DFT results

tetragonal PrRhSi (P4/nmm) by PET-OMat-S (machine-learned potential) => V/N 20.8 Å3/atom
EuZnIn (Imm2), +1.6% biaxial strain in the (001) plane by HSE06 => V/N 27.0 Å3/atom
tetragonal Ti2FeIr2NiAl2 (P-4m2) by MACE-MPA-0 (machine-learned potential) => V/N 13.6 Å3/atom
rhombohedral TaNb2C2 (R-3m) by r2SCAN => V/N 12.9 Å3/atom
orthorhombic K2PtO2 (Cmc21) by SevenNet-0 (machine-learned potential) => V/N 17.7 Å3/atom
Ga2Al3P2As3 (R3m) by r2SCAN => V/N 21.8 Å3/atom
tetragonal ScRuMoO6 (P-421m) by r2SCAN => V/N 11.1 Å3/atom
orthorhombic Sr3Cu8Zn3 (Immm) by r2SCAN => V/N 18.7 Å3/atom
TaPt (Cmcm), +1.5% biaxial strain in the (010) plane by r²SCAN+SOC => V/N 16.8 Å3/atom
triclinic C6H10N4O (P-1), under an applied pressure of 1 GPa by r²SCAN+D3(BJ) => V/N 8.6 Å3/atom; vs expt.: C6H10N4O (P-1) at ambient pressure: volume 10.34 Å³/atom (123 K, diffraction)
monoclinic CoSnWO6 (P2/c) by r²SCAN+U+rVV10 => V/N 11.2 Å3/atom
tetragonal ScZr2Sb2 (P4/mbm) by r2SCAN => V/N 23.0 Å3/atom